First-principles data

formula	symmetry	system	method	result	lab value
LiCu7P8N16	I-4	(100) surface	r2SCAN	work function 5.33 eV	-
AlV5C2	Immm, #71	-	r2SCAN	N(EF) 0.47 per eV per atom	-
CuBS2	I-42d, #122	uniaxial [001] strain of +4.5%	DD-RSH-CAM	calculated direct gap Eg,dir 3.446 eV	unstrained CuBS2 (I-42d): band gap 3.61 eV (powder, UV-Vis diffuse reflectance)
Ga2Mg2CaN4	Cm, #8	conduction electrons	HSE06 + SOC	highest power factor normalised by the relaxation time at 300 K 2.0 ×10¹⁰ W/(m K² s); highest power factor normalised by the relaxation time at 600 K 5.4 ×10¹⁰ W/(m K² s); highest power factor normalised by the relaxation time at 900 K 9.6 ×10¹⁰ W/(m K² s)	-